* Y2Pd3P in Fmmm: DFT (r2SCAN) unscreened plasma energy of free electrons 2.55 eV, least unscreened plasma energy over polarisations 1.00 eV, lowest plasmon 12.09 eV, plasmonic quality −ε1/ε2 at 633 nm 0.23, sunlight absorbed by an opaque piece 42 %, daylight through a 10 nm film 29 %
* TiCrIr6 in P4/mmm, no. 123: revTPSS (remark: doubtful: it includes the strain energy of another functional's geometry) energy of formation -0.4 eV per atom
* YbCoGa5 in P4/mmm: DFT (r2SCAN) states at the Fermi level per eV per atom of its element (Yb 5d) 0.30, states at the Fermi level per eV per atom of its element (Yb 4f) 0.68, states at the Fermi level per eV per atom of its element (Co 3d) 0.67, states at the Fermi level per eV per atom of its element (Ga 4s) 0.028, states at the Fermi level per eV per atom of its element (Ga 4p) 0.18
* Ti3Ni2Si4 (001) in C2/m, no. 12, 20.4 Å film: r²SCAN+rVV10 work function 3.9 eV
* KNO in Imm2, no. 44: hybrid DFT (HSE06) theoretical least direct gap 1.44 eV
* YZr5Al3 in P63/mcm, no. 193: DFT (r2SCAN) field gradient Vzz (Y) 7.60 ×10²¹ V/m², field gradient's asymmetry (Y) 0.00, field gradient Vzz (Al) 0.67 ×10²¹ V/m², field gradient's asymmetry (Al) 0.50, quadrupole coupling size (Al) 2.36 MHz, highest NQR line (Al) 0.678 MHz
* Hf4MnSb2 in I4/mcm, no. 140: DFT (r2SCAN) (remark: metallic, and in good metals electrons carry most of the heat) bulk over shear modulus 1.63, longitudinal sound speed 3.85 km/s, transverse sound speed 2.24 km/s, mean sound speed 2.48 km/s, Debye temperature 263 K, minimum lattice thermal conductivity 0.59 W/(m K)
* cubic SrHg(100) with a cubic HfN(100) overlayer: r²SCAN+rVV10 work of separation 1.60 J/m², shortest distance across 2.85 Å, contact potential -1.09 eV
* YInGaAlP4 in Pm, no. 6: DFT (PBEsol) mean electron mass 0.18 electron masses
* ZrMo2O8 in P-31c: r²SCAN+rVV10 (remark: has imaginary modes; without LO-TO splitting) top optical phonon 1021 cm⁻¹
* FeNiZn2 in P4/mmm, no. 123: vdW-DF2 (remark: doubtful: it includes the strain energy of another functional's geometry) energy of formation 0.0 eV per atom
* Ag4Bi2O5 in Pnna, no. 52: DFT (r2SCAN) electron density of states mass 2.4 m_e, effective density of conduction states at 300 K 9.5e+19 per cm³, distance to the next conduction band 0.00 eV, hole mass 2.9 m_e, hole density of states mass 6.3 m_e, effective density of valence states at 300 K 3.9e+20 per cm³
* Mn2FeNi in I-4m2, no. 119: DFT (r2SCAN) net moment 0.7 μB per atom
* ZrTiSe4 in P2/m, no. 10: DFT (LDA) (remark: doubtful: it includes the strain energy of another functional's geometry) energy of formation -1.2 eV per atom
* PtAuAg2 in R3m, no. 160: MACE-MPA-0 (machine-learned potential) shear modulus (Hill average) 36.10 GPa, Young's modulus (Hill average) 99.02 GPa, elastic constant C11 199.7 GPa, elastic constant C12 105.6 GPa, elastic constant C13 89.70 GPa, elastic constant C33 187.7 GPa
* Ti2NiOsSb2 in I-42d: DFT (r2SCAN) electron mass (in the ab plane) 0.95 m_e, electron mass (along c) 1.8 m_e
* Ba2MnTeO6 in Fm-3m, no. 225, at 600 K: r²SCAN+U cubic forces at classical thermal displacements percent of harmonic 25, four phonon percent of heat carrying phonons scattering 20, tunnelling percent of conductivity 10
* Mg4Se3S in R3m, no. 160: r²SCAN's bands fitted to HSE06's (with spin-orbit coupling) band gap of the bands used, in HSE06 with spin-orbit coupling 3.56 eV
* CuAlTe2 in I-42d, Al vacancy, in the growth that favours it most: r²SCAN+rVV10 with HSE06 band edges (remark: further charges may be stable) formation energy with Fermi level in mid gap 0.51 eV
* Y4RuCu2Zn (11-20) in R-3m, no. 166, 7.3 Å film: DFT (r2SCAN) surface energy 1.2 J/m²
* rutile-type zirconium dioxide: MS2 volume 13 Å³ per atom [measured: ZrO2 (P21/c): volume 11.72 Å³/atom (diffraction)]
* trigonal SrMg2N2(0001) with a cubic LaSe(100) overlayer: r²SCAN+rVV10 (remark: this method failed a lab check: work of separation) work of separation 0.766 J/m²
* ScSe2 in C2/m, no. 12, temperature: 300: DFT (r2SCAN) lattice thermal conductivity in its best direction at 300 K by the Boltzmann equation in r2SCAN 5.36 W/(m K), mean lattice thermal conductivity with one isotope of each element at 300 K by the Boltzmann equation in r2SCAN 4.91 W/(m K), share of the heat-carrying phonons' scattering that is by four-phonon collisions at 300 K by the Boltzmann equation in r2SCAN 3.8 %, free path beyond which half of the heat is carried at 300 K by the Boltzmann equation in r2SCAN 29.1 nm, lattice thermal conductivity along a at 300 K by the Boltzmann equation in r2SCAN 4.81 W/(m K), lattice thermal conductivity along b at 300 K by the Boltzmann equation in r2SCAN 4.34 W/(m K)
* Co8Pt in I4/mmm, +0.5% uniaxial strain along [110]: DFT (r2SCAN) net moment 1.7 μB per atom
* MnVTe3 in P21/m, no. 11: r²SCAN+rVV10 mean Bader basin volume (Mn) 12.9 Å³, mean Bader basin volume (V) 12.1 Å³, mean Bader basin volume (Te) 33.8 Å³
* Hf2Ni2Zn3 in C2/m, no. 12: PBEsol+DMFT largest lasting moment of a d shell in the paramagnet 0.046 μB, largest instantaneous moment of a d shell 0.996 μB, mass enhancement of the quasiparticles 1.067
* CaLa2YIr in P4/mmm, no. 123: DFT (r2SCAN) field gradient Vzz (Y) -15.6 ×10²¹ V/m², field gradient's asymmetry (Y) 0.00
* Rb3SnS3 in C2/m, no. 12: r²SCAN+rVV10 hole mass (at 5° from the normal to the ab plane) 0.87 m_e, hole mass (along b) 1.5 m_e, hole mass (at 5° from a) 12 m_e
* hexagonal WSe2(0001) with a trigonal Mg3Sb2(0001) overlayer: r²SCAN+rVV10 work of separation 0.425 J/m², shortest distance across 2.79 Å, interface dipole -0.859 eV
* melt-quenched amorphous Sn–Ga–In–O (23 at.% Sn, 10.3 at.% Ga, 2.1 at.% In and 64.6 at.% O): r²SCAN+rVV10 (remark: a learned potential made the glass) density 6.40 g/cm³
* UH2Br2 in C2/m, no. 12: r²SCAN+rVV10 band centre from the valence band top (filled shells, Br 4p) -3.20 eV
* MgYNi2Si2 (10-10) in P-3m1, no. 164, 10.5 Å film: vdW-DF-cx (remark: doubtful: it includes the strain energy of another functional's geometry) surface energy 2.4 J/m²